Computed values

r2SCAN+U predicts that the BiFeO₆PbTi(101̄4) surface (space group #146) has an E_surf of 0.89 J m⁻². r2SCAN+U+rVV10 predicts that BiCsI₈Mn₂ (space group #148) has a net spin moment of 0.00 μB/atom. PBEsol predicts that orthorhombic calcium metagermanate perovskite has a net spin moment of 0.00 μB/atom. r2SCAN gives O₆Ra₂TeZn (space group #225) a DOS effective mass md* of the conduction band of 0.21 m₀, a NC (300 K) of 2.4e+18 cm⁻³, an effective mass (holes) of 2.6 m₀, a density of states effective mass of holes of 11 m₀, an effective density of states in the valence band at 300 K of 9.1e+20 cm⁻³ and an energy offset between the first and second valence bands of 0.00 eV. r2SCAN+U predicts that F₅GaMn (space group #15) has a mass per unit volume of 4.08 g cm⁻³ and an E_hull (compound itself excluded from the hull) of 10 meV per atom. Experimentally, F5GaMn (β, orthorhombic) has a density of 4.12 g/cm³ (297 K). HSE06 gives ZnHfSb (space group P4/nmm) (remark: without LO-TO splitting) a highest phonon wavenumber at q = 0 (without LO–TO splitting) of 192 1/cm. r2SCAN gives a neutral vacancy on the Te sublattice in Cr₂FeTe₄ (space group #12) (4i site at (0.13, 0, 0.46), Te-rich conditions) an E_f of 2.00 eV. HSE06 predicts that ordered AlSb₀.₆As₀.₄ (space group #8) has a calculated smallest direct gap of 2.017 eV and a direction-averaged hole mass mh (harmonic mean) of 0.231 m₀. r2SCAN and r2SCAN+rVV10 predicts that monoclinic potassium hexabromotellurate(IV) has a highest infrared-active longitudinal optical mode frequency of 223 1/cm. HSE06+SOC gives hole carriers in CLaO (space group #12) a largest ratio of power factor to scattering time at 300 K of 12 ×10¹⁰ W/(m K² s), a largest ratio of power factor to scattering time at 600 K of 27 ×10¹⁰ W/(m K² s) and a largest ratio of power factor to scattering time at 900 K of 39 ×10¹⁰ W/(m K² s). r2SCAN+rVV10 predicts that AgCs₂Se₄V (space group #70) has a mh* (∥ a) of 0.68 m₀, a b-axis hole mass mh,b of 2.0 m₀ and a hole effective mass along c of 12 m₀. HSE06+SOC predicts that PbSb2Te4 (space group R-3m) has a S (undoped, 300 K) of -41 μV K⁻¹, a S (undoped, 600 K) of -13 μV K⁻¹ and a S (undoped, 900 K) of 0 μV K⁻¹. r2SCAN gives Ac₅Nb₂O₁₂ (space group #12) an energy above the convex hull of 8 meV per atom, a cohesive energy of 6.88 eV/atom, a mass per unit volume of 7.77 g cm⁻³ and a formation enthalpy with spin-orbit coupling of -3.474 eV/atom. r2SCAN predicts that AlCu₂La₂ (space group #71) (remark: metallic, and in good metals electrons carry most of the heat) has a K/G of 3.51, a compressional wave velocity of 3.48 km/s, a shear-wave speed cs of 1.58 km/s, an average elastic wave velocity vm of 1.78 km/s, a ΘD of 188 K and a glass limit of κ_lat of 0.46 W m⁻¹ K⁻¹. HSE06 predicts that LaInWO6 (space group P-31c) has a calculated energy band gap of 4.15 eV. TM gives AlHfO₆Ta (space group #102) (in the unit cell of AlGeTaO₆) a CBM effective mass of 0.98 m₀. r2SCAN with HSE06 band edges predicts that Mg vacancy in Ba2MgB6O12 (space group R-3) has a (2+/+) double donor level above the valence band of 0.62 eV, a (2+/+) double donor level below the conduction band of 6.57 eV, a (-/2-) double acceptor level above the valence band of 2.36 eV and a (-/2-) double acceptor level below the conduction band of 4.84 eV. r2SCAN gives Al₂Co₂FeIr₂Ti (space group #115) an imaginary part of the interband dielectric function at 0.5 eV of 20, an imaginary part of the interband dielectric function at 0.75 eV of 9.7, an imaginary part of the interband dielectric function at 1 eV of 13, an imaginary part of the interband dielectric function at 1.25 eV of 15, an imaginary part of the interband dielectric function at 1.5 eV of 16 and an imaginary part of the interband dielectric function at 2 eV of 25. r2SCAN gives Ni2IrZn (space group Pmm2) a shear modulus of 80.0 GPa, a Young's modulus of 215 GPa, a Poisson's ratio of 0.34, a mass per unit volume of 12.9 g cm⁻³ and a bulk modulus of elasticity of 230 GPa. r2SCAN with HSE06 band edges predicts that the Ni₂In₃–InAs(110) interface (remark: this method failed its lab check) has a Schottky barrier height for electrons of -0.37 eV and a Schottky barrier height for holes of 0.62 eV. r2SCAN predicts that FeIr₃P₄Y₂ (space group #115) has a D(EF) of 0.47 per eV per atom. PBEsol predicts that germanium(IV) oxide (GeO₂) (space group #14) has a lowest zone-center optical phonon frequency (negative if imaginary) of 31.56 1/cm, a mean clamped-ion dielectric constant of 2.943 and a zero-frequency electronic refractive index (directional average) of 1.716. Experiment gives GeO2 (P42/mnm) an electronic permittivity of 4.4 (along c). Experiment gives GeO2 (amorphous) a refractive index of 1.607 (at 589 nm). r2SCAN gives CuPd₁₂Sc₃ (space group #123) a lightness (L*) of 80, an a* value of -3, a CIE 1976 b* coordinate of -8 and a C*ab of 9. r2SCAN+rVV10 gives AgCl₃NaTl (space group #11) an electron effective mass along a direction 6° from [001] of 0.54 m₀, an electron effective mass along the b axis of 0.66 m₀ and an electron effective mass at 6° from the normal to the bc plane of 2.7 m₀.